Simulation summary

Ge2S2SeTe (space group No. 1)
functional: hybrid DFT (HSE06)
calculated direct gap E_g^dir: 2.56 eV

AuNaSe (space group No. 139)
functional: hybrid DFT (HSE06)
calculated direct gap E_g^dir: 2.81 eV

GaPtSe (space group No. 14)
functional: hybrid DFT (HSE06)
calculated direct gap E_g^dir: 0.92 eV
D_calc: 10.24 g/cm³

GeLi2PbS4 (space group No. 121)
functional: hybrid DFT (HSE06)
calculated direct gap E_g^dir: 3.10 eV

Na2CoO3 (space group Cmc21)
functional: hybrid DFT (HSE06)
calculated direct gap E_g^dir: 3.01 eV
D_calc: 2.98 g/cm³

PON (space group Pnma)
functional: hybrid DFT (HSE06)
calculated direct gap E_g^dir: 5.36 eV
D_calc: 2.49 g/cm³
decomposition energy (negative if stable): 41 meV per atom

O12Sc6W (space group No. 148)
functional: hybrid DFT (HSE06)
calculated direct gap E_g^dir: 4.83 eV

Ge2TeSe (space group Cm)
functional: r²SCAN+rVV10
calculated direct gap E_g^dir: 0.72 eV

F4Te4Zr3 (space group No. 156)
functional: hybrid DFT (HSE06)
calculated direct gap E_g^dir: 1.03 eV

KLi2O4Ta (space group No. 40)
functional: hybrid DFT (HSE06)
calculated direct gap E_g^dir: 6.05 eV

demicheleite-(Cl) (bismuth sulfochloride) (space group No. 62)
functional: hybrid DFT (HSE06)
calculated direct gap E_g^dir: 2.97 eV
expt.: band gap 1.89 eV (experimental value quoted from Springer Materials)

HO4Tb3 (space group No. 187)
functional: DFT (PBEsol)
remark: 4f levels left out
calculated direct gap E_g^dir: 3.31 eV

FeNa4O5 (space group No. 79)
functional: r²SCAN+U
calculated direct gap E_g^dir: 0.67 eV

GaS4TlZn (space group No. 82)
functional: hybrid DFT (HSE06)
calculated direct gap E_g^dir: 2.11 eV

O6Sr2TeZr (space group No. 148)
functional: hybrid DFT (HSE06)
calculated direct gap E_g^dir: 2.85 eV

AlHSe2 (space group No. 6)
functional: hybrid DFT (HSE06)
calculated direct gap E_g^dir: 4.04 eV